Calculated properties

Crystal & Space group & Case & Functional & Remark & Theoretical VBM–CBM gap [eV] & lab value \\
\hline
Sc4Mg3Ru & P4/mmm & - & r2SCAN & - & 0.00 & - \\
Zn2SnO4 & P4122 & - & HSE06 & - & 3.30 & - \\
Ir7Mn2 & P-31m & - & PBEsol & not the ground state & 0.00 & - \\
TlZnSbF6 & P3 & - & r2SCAN & - & 4.55 & - \\
ordered Ba1.5Ca0.5Sb & Immm & - & HSE06 & - & 0.00 & - \\
Cu3AsS4 & P-43m & +3% uniaxial strain along [001], other dimensions held & AM05 & - & 0.00 & unstrained Cu3AsS4 (Pmn21): band gap = 1.24 eV \\
Gd4GaSbS9 & Aea2 & on the r2SCAN structure & HSE06 & - & 3.11 & band gap = 2.41 eV (orthorhombic) \\
Lu6TeO12 & R-3 & - & HSE06 & - & 4.52 & - \\
In3Al2P2Sb3 & R3m & - & r2SCAN+D3(BJ)-ATM+SOC & - & 0.00 & - \\
Ba2Ca2AsBiS & I4mm & on the lattice of Ba2Ca2SbBiS & HSE06 & - & 1.11 & - \\
Ni2RuPt & P4/mmm & - & HSE06 & - & 0.00 & - \\
Cd2Zn5S4Se3 & R3m & - & B3LYP & - & 1.98 & - \\